| Crystal | Space group | System | Functional | Constant-volume heat capacity C_V at 298 K (MLIP, harmonic approximation) [J/(mol K)] | measured |
|---|---|---|---|---|---|
| CsClO4 (caesium perchlorate) | P4/n | - | a learned potential, harmonic, at constant volume, on a structure that the potential relaxed and DFT didn't | 102.0 | CsClO4 (Pnma): heat capacity = 108.3 J/(mol K) (298.15 K, evaluated compilation) |
| face-centered cubic gold (Au) | - | - | a learned potential, harmonic, at constant volume, on a structure that the potential relaxed and DFT didn't | 24.5 | heat capacity = 25.4 J/(mol K) (298.15 K, evaluated compilation) |
| CoGe7 | P-3m1 | - | PET-MAD, harmonic, at constant volume, on a structure that the potential relaxed and DFT didn't | 186.4 | - |
| CuLa3O5 | P21/m | - | PET-MAD, harmonic, at constant volume, on a structure that the potential relaxed and DFT didn't | 192.6 | - |
| VZrGe2 | Pbam | - | PET-OMat, harmonic, at constant volume, on a structure that the potential relaxed and DFT didn't | 92.8 | - |
| TiPd2TlO5 | Pmmm | - | PET-MAD, harmonic, at constant volume, on a structure that the potential relaxed and DFT didn't | 178.2 | - |
| (SF3)(BF4) (trifluorosulfonium tetrafluoroborate) | P213 | - | a learned potential, harmonic, at constant volume, without any electrons' part, on a structure that the potential relaxed and DFT didn't | 153.9 | - |
| InSbS3 | P21/m | - | a learned potential, harmonic, at constant volume, on a structure that the potential relaxed and DFT didn't | 116.5 | - |
| Ni2TaSi | P63/mmc | - | PET-MAD, harmonic, at constant volume, on a structure that the potential relaxed and DFT didn't | 90.4 | - |
| Ni7B | C2/m | - | PET-OMat, harmonic, at constant volume, on a structure that the potential relaxed and DFT didn't | 176.0 | - |
| Ti4Fe2GdNaO12 | P42mc | - | a learned potential, harmonic, at constant volume, without any electrons' part, on a structure that the potential relaxed and DFT didn't | 384 | - |
| Ga2Te | C2/m | - | PET-MAD, harmonic, at constant volume, on a structure that the potential relaxed and DFT didn't | 71.7 | - |
| LiCr(TeO3)2 | P3 | - | a learned potential, harmonic, at constant volume, on a structure that the potential relaxed and DFT didn't | 188 | - |
| Ru2YHoB4 | Pmn21 | - | a learned potential, harmonic, at constant volume, on a structure that the potential relaxed and DFT didn't | 153.6 | - |
| Co3DySi2 | Imma | - | a learned potential, harmonic, at constant volume, without any electrons' part, on a structure that the potential relaxed and DFT didn't | 130.8 | - |
| Sn2PdNb2 | Pbcm | - | PET-MAD, harmonic, at constant volume, on a structure that the potential relaxed and DFT didn't | 119.5 | - |
| MoZrO5 | P-1 | - | PET-MAD, harmonic, at constant volume, on a structure that the potential relaxed and DFT didn't | 130.2 | - |
| Na2Ge(OH)6 (sodium hexahydroxogermanate(IV)) | P-3 | - | a learned potential, harmonic, at constant volume, without any electrons' part, on a structure that the potential relaxed and DFT didn't | 213 | - |
| Ti3ZnN2 | P63/mmc | element: Zn, at: M | a learned potential, harmonic, at constant volume, on a structure that the potential relaxed and DFT didn't | 116.4 | - |
| Mo2BaO6 | P4/m | - | PET-MAD, harmonic, at constant volume, on a structure that the potential relaxed and DFT didn't | 181.8 | - |
| Zr2Be2In | P4/mbm | - | a learned potential, harmonic, at constant volume, without any electrons' part, on a structure that the potential relaxed and DFT didn't | 105.5 | - |
| Zr4Sr23BaO32 | Cmmm | - | a learned potential, harmonic, at constant volume, without any electrons' part, on a structure that the potential relaxed and DFT didn't | 1284 | - |
| AlLaSiS5 | P21/c | - | PET-MAD, harmonic, at constant volume, on a structure that the potential relaxed and DFT didn't | 172.8 | - |
| Pt3Y2Si | Pc | - | PET-MAD, harmonic, at constant volume, on a structure that the potential relaxed and DFT didn't | 141.6 | - |